| Crystal | Symmetry | System | expt. | Functional | Remark | Result |
|---|---|---|---|---|---|---|
| Cs₂La₂S₃ | R3̄m | - | - | r2SCAN+rVV10 | - | sliding barrier ΔE_slide 0.03 meV Å⁻²; interlayer slip barrier (harder-to-shear interface if there are two) 0.03 meV Å⁻² |
| KMo₂S₄ | P2 | - | - | r2SCAN | - | ΔE_hull 0.0 meV atom⁻¹; cohesive energy of the solid 4.49 eV per atom; density 3.93 g/cm³ |
| Ta₃VMn₂ | P4/mmm | - | - | r2SCAN | - | 11 component of the elastic stiffness tensor in Voigt notation 403 GPa; 12 component of the elastic stiffness tensor in Voigt notation 136 GPa; 13 component of the elastic stiffness tensor in Voigt notation 121 GPa; 33 component of the elastic stiffness tensor in Voigt notation 357 GPa; 44 component of the elastic stiffness tensor in Voigt notation 93.8 GPa; 66 component of the elastic stiffness tensor in Voigt notation 87.0 GPa |
| SrIr₃Ga₂ | P6/mmm | - | - | HSE06 | - | calculated bandgap energy 0.00 eV |
| C₁₃H₁₇BrO₅S | P2₁ | - | - | r2SCAN+rVV10 | - | hole effective mass along [010] 4.3 m₀; hole effective mass at 15 degrees from the direction perpendicular to the bc plane 28 m₀ |
| Hf₂CuH₂ | I4/mmm | - | - | HSE06 | doubtful: it relaxed to a cell whose proportions differ from the given one's by over 8% | calculated bandgap energy 0.00 eV |
| cubic InN | - | - | - | r2SCAN | - | indium 5s density of states at the Fermi energy per eV per indium atom 0.00; indium 5p density of states at the Fermi energy per eV per indium atom 0.00; nitrogen 2p density of states at the Fermi energy per eV per nitrogen atom 0.004 |
| AgGeO₃ | Pmma | - | - | r2SCAN+rVV10 | - | in-plane electron effective mass 1.2 m₀; electron density-of-states effective mass 4.4 m₀; conduction band effective density of states N_c at 300 K 2.3e+20 per cm³; energy of the next same-spin conduction band above the lowest conduction band 0.00 eV; hole effective mass 4.1 m₀; hole mass m_h along the layers 3.0 m₀ |
| Sc₄FeSb | C2/c | - | - | r2SCAN | - | relative change in magnetic moment per unit volumetric strain, (dM/M)/(dV/V) 0.43; K 63.6 GPa |
| Fd-3m Fe3O4(100) on P4mm BaTiO3(100) | - | - | - | r2SCAN+rVV10 | - | shortest interfacial contact distance 1.92 Å; interfacial dipole energy -0.80 eV |
| C14H11NO2S | P-1 | - | - | HSE06 | - | calculated minimum vertical gap between the valence and conduction bands 4.60 eV; calculated E_g^SOC 4.59 eV |
| Ba3Ce2PaP6 | C2/m | - | - | r2SCAN+rVV10 | - | Ce spin moment magnitude (with SOC) 0.57 Bohr magnetons; total spin moment (SOC included) 0.97 μB per formula unit |
| Na₃UTe₄ | P2/c | - | - | r2SCAN+rVV10 | - | maximum spin moment within an atomic sphere 1.72 Bohr magnetons |
| Zn2CrTa2O8 | P-1 | - | - | HSE06 | - | calculated minimum vertical gap between the valence and conduction bands 2.61 eV; calculated E_g^SOC 2.57 eV |
| PrPS₄ | I4₁/acd | - | - | HSE06 | 4f levels left out | calculated bandgap energy 3.33 eV |
| VMo₃Se₈ | P6̄m2 | at 300 K | - | r2SCAN+rVV10 | - | a-axis phonon thermal conductivity κ_ph 43 W/mK; lattice thermal conductivity κ_l in the b direction 43 W/mK; κ_L along c 1.3 W/mK |
| Y₃C₂ | - | slab model of the (112̄0) surface, about 7 Å thick | - | HISS+SOC | - | calculated bandgap energy 0.00 eV |
| dolomite-type SrSn(BO₃)₂ | - | at 300 K | - | r2SCAN | - | cutoff frequency for 50% of the phonon heat transport 67 cm^-1; cutoff frequency for 90% of the phonon heat transport 163 cm^-1 |
| RbBa3TaO6 | R-3c | - | - | r2SCAN | - | formation energy per atom -2.89 eV per atom |
| PdBr₃F | C2/m | - | - | r2SCAN | - | CIELAB lightness L* 66; color coordinate a* -1; b* coordinate in CIELAB colour space 6; C* 6 |
| EuIn₂Se₂S₂ | Cccm | - | - | r2SCAN+rVV10 | - | maximum spin moment within an atomic sphere 6.87 Bohr magnetons |
| LiMgBN₂ | I4̄m2 | (100) surface, 7.6 Å film | - | HSEsol | - | calculated direct gap E_g,dir 3.634 eV |
| CrSbO₄ | Cmmm | - | - | r2SCAN+U | - | density 6.09 g/cm³; E_compound − E_competing phases 10 meV atom⁻¹ |
| FeNi₂Au | I4/mmm | - | - | r2SCAN | - | Fe atomic magnetic moment μ(Fe) 3.25 Bohr magnetons; Ni atomic magnetic moment μ(Ni) 0.68 Bohr magnetons; Au atomic magnetic moment μ(Au) 0.06 Bohr magnetons |
| hexagonal carbon(0001) deposited on hexagonal molybdenum ditelluride (0001) | - | - | - | r2SCAN+rVV10 | - | shortest interfacial contact distance 3.67 Å; interfacial dipole energy -0.32 eV |
| ScHfCoIr | F-43m | (100) surface, ending in ScHf over CoIr and, on the other side, ending in CoIr over ScHf | - | r2SCAN | - | mean specific surface energy 2.56 J/m^2; average isotropic surface stress (positive = tensile) 1.5 N/m |
| Sn₂Ge₂SSe₃ | R3m | - | - | r2SCAN | - | volume 25.4 Å^3/atom |
| MnP-type NiGe | - | - | - | r2SCAN | - | plasma frequency 5.1 eV; root-mean-square Fermi velocity 0.69 ×10⁶ m/s; electronic density of states N(E_F) for both spin directions 0.28 per eV per atom; electron-phonon interaction constant λ_el-ph 0.22; electron-phonon coupling parameter for transport 0.26; energy below which phonons contribute 50% of the transport coupling constant λ_tr 18 meV |
| NH₄AlF₄ | P4₂/mbc | - | - | r2SCAN+rVV10 | - | shear modulus of elasticity 37.3 GPa; Young's modulus 92.9 GPa; Poisson ratio (ν) 0.25; density 2.53 g/cm³; K 60.8 GPa; universal anisotropy factor A_U 1.1 |
| La₂GeWO₈ | I4̄ | - | - | r2SCAN | has imaginary modes | lowest phonon frequency ω_min (imaginary shown as negative) -55 cm^-1; highest phonon frequency ω_max 932 cm^-1 |
| amorphous TiO2 | - | interstitial Br, mean over sites | - | HSE06 | this method missed its lab check; a learned potential made the glass | vertical charge transition level above the VBM, charge 0 to +1 0.91 eV; 0 → +1 charge transition level below the conduction band bottom, atoms fixed in the relaxed structure of charge state 0 3.33 eV; vertical charge transition level above the VBM, charge 0 to -1 3.61 eV; 0 → -1 charge transition level below the conduction band bottom, atoms fixed in the relaxed structure of charge state 0 0.63 eV; vertical charge transition level above the VBM, charge -1 to 0 0.66 eV; -1 → 0 charge transition level below the conduction band bottom, atoms fixed in the relaxed structure of charge state -1 3.59 eV |
| Ti₂Cu₃ | P4/nmm | +3.6% biaxial strain in the (001) plane | unstrained Ti2Cu3 (P4/nmm): volume = 13.67 Å³/atom (diffraction) | MACE-MPA-0 (machine-learned potential) | - | volume 14.4 Å^3/atom |